At the r2SCAN meta-GGA level, Rb2SeO3 (space group P321) shows a first-neighbor distance r(Se–O) of 1.69 angstrom and a first-neighbor distance r(Rb–O) of 2.76 angstrom.
According to r2SCAN meta-GGA, Sc2V2Ge2C (space group I4/mmm) has a density of states at the Fermi level of 0.49 per eV per atom.
At the r2SCAN meta-GGA level, magnesium sulfate (space group Cmcm) shows an E_f of -2.10 eV per atom. Measurements on it find a formation enthalpy of -1284.9 kJ/mol, or -2.2195 eV/atom (298 K).
At the r2SCAN meta-GGA level, Li2CuPdF6 (space group P1) shows a calculated band-gap energy of 1.29 eV.
At the HSE06 hybrid DFT level, HfAuGa (space group F-43m) shows a frequency of the lowest Γ-point optical mode (negative values denote imaginary frequencies) of 157.9 1/cm.
According to r2SCAN meta-GGA, La3MnInS7 (space group P6_3) (calculated at 300 K) has a frequency at 50% cumulative lattice thermal conductivity of 32 1/cm and a frequency at 90% cumulative lattice thermal conductivity of 72 1/cm.
At the r2SCAN meta-GGA level, Ti6GaC (space group R-3) shows a K_0 of 128 GPa.
At the r²SCAN+U level, InGeWO6 (space group P4_2nm) shows a modulus of the W atomic spin moment with SO coupling of 0.44 Bohr magnetons.
At the r2SCAN meta-GGA level, BaPdCuIn (space group R3m) shows an In 5s orbital occupancy per atom of 1.4, an E_F-referenced center of mass of the occupied In 5s partial DOS of -5.96 eV, an In 5p orbital occupancy per atom of 2.7 and an E_F-referenced center of mass of the occupied In 5p partial DOS of -2.38 eV.
At the PBEsol+DMFT at 600 K with J = 0.6 eV and a fixed double counting level, Fe2CuAl2 (space group I4/mmm) (j: 0.6, double counting: fixed, bands: pbesol, kelvin: 600) shows a relative DMFT spectral weight of the magnetic ions at the poorer gap edge (taken as 0 for no gap or a gap set by a wide band) of 0.00 %.
At the r2SCAN meta-GGA level, Zr5In6 (space group Immm) shows a reflectance (λ = 450 nm) of 50 %, a reflectance (λ = 550 nm) of 51 %, a reflectance (λ = 633 nm) of 54 % and a reflectance (λ = 650 nm) of 55 %.
At the r²SCAN+rVV10 level, AgCuHgZnBr6 (space group P2221) shows an E_f of -0.59 eV per atom.
At the HSE06 + SOC level, electrons in SrV2O2F8 (space group C2/m) (remark: The electrons are so heavy that they may hop rather than move in bands, which the calculation assumes) shows a Seebeck coefficient α for a doping density of 1e+18/cm³ at 600 K of -837 uV/K, a Seebeck coefficient α for a doping density of 1e+19/cm³ at 600 K of -638 uV/K, a Seebeck coefficient α for a doping density of 1e+20/cm³ at 600 K of -440 uV/K and a Seebeck coefficient α for a doping density of 1e+21/cm³ at 600 K of -240 uV/K.
At the r²SCAN+rVV10 level, C10H8N4O2 (space group P-1) shows a K_0 of 13 GPa.
At the r2SCAN meta-GGA level, beta-silver orthovanadate shows a highest frozen-ion linear electro-optic coefficient of 1.81 pm/V.
At the r2SCAN meta-GGA level, Ru2HfGa (space group P4/mmm) shows a mean atomic volume of 15.2 Å^3/atom.
According to r2SCAN meta-GGA, Cs3Sm(PO4)2 (space group P-3m1) (remark: 4f levels left out) has an energy above hull (E_hull) of 0.0 meV atom⁻¹ and a calculated density of 4.82 g/cm3.
According to HSE06 hybrid DFT, Hf2Fe5SiB2 (space group P4/mbm) has a calculated band-gap energy of 0.00 eV.
At the r²SCAN+rVV10 level, GeS2 (space group Ibam) (at 600 K) shows a size of cubic forces relative to harmonic forces in per cent for classical thermal motion of 22, a four-phonon percentage of the total scattering rate of heat-carrying phonons of 31 and a tunnelling contribution as a percentage of thermal conductivity of 5.
At the r2SCAN meta-GGA level, HfPt5Si (space group P4/mmm) shows a bare plasma frequency ω_pl of 3.12 eV, a Fermi-surface rms average of v_F of 6.25 ×10⁵ m/s, a product of electrical resistivity ρ and carrier mean free path λ of 38.6 ×10⁻¹⁶ Ω m², a min. plasma freq. of 3.03 eV, a maximum plasma frequency of 3.27 eV and a ρλ product along the best axis of 31.0 ×10⁻¹⁶ Ω m².
At the r2SCAN meta-GGA level, Mo3C2 (space group R-3c) shows a calculated band-gap energy of 0.00 eV. Measurements on Mo3C2 (complex hexagonal, P63/mmc) find a band gap of 0 eV (a metal, no gap).
According to MACE-MPA-0 (machine-learned potential), TiFe2Ga (space group Fm-3m) has a mean atomic volume of 12.5 Å^3/atom. Measurements on TiFe2Ga (Fm-3m) find a volume of 12.54 Å³/atom (diffraction).
At the r²SCAN with HSE06 band edges level, Mn_Mg in diopside (calcium magnesium metasilicate) (space group C2/c) shows an unpaired-spin count for q = +2 of 3, an unpaired-spin count for q = +1 of 4 and an unpaired-spin count for q = 0 of 5.
According to r2SCAN meta-GGA, Zr4NbTe4 (space group I4/m) has a K_0 of 69 GPa.
At the r2SCAN meta-GGA level, barium monofluoride (space group Fddd) shows a first moment of the normalized barium partial phonon density of states of 79 1/cm and a first moment of the normalized fluorine partial phonon density of states of 188 1/cm.
At the r2SCAN meta-GGA level, Cr2NiIn (space group P2_1/m) shows a magnetic moment of 0.00 μB per atom.
At the DFT (PBEsol) level, Mg3Pd6Ag2Au (space group C2/m) (+1.6% biaxial (001) strain at constant perpendicular cell length) shows a frequency of the lowest Γ-point optical mode (negative values denote imaginary frequencies) of 55.57 1/cm.
At the r2SCAN meta-GGA level, LuCo2Ge2 (space group I4/mmm) shows a volume scaling exponent of the magnetic moment of 11.6 and a bulk modulus (K) of 117 GPa.
According to r2SCAN meta-GGA, silver chromium disulfide (space group R3m) has a K_0 of 84 GPa.
According to r2SCAN meta-GGA, TiVMo14 (space group Cmmm) has an energy width ΔE of the hyperbolic window of 0.00 eV and a mean imaginary part of the interband dielectric function from 800 to 2500 nm of 36.
According to r2SCAN meta-GGA, the silicon–tungsten anti-site defect pair in α-tungsten disilicide (charge: 0) has a swap energy ΔE_swap for two nearby atoms of 6.08 eV.
At the PET-OMAD-S (machine-learned potential) level, V3Ta4 (space group R-3) shows a mean atomic volume of 15.7 Å^3/atom.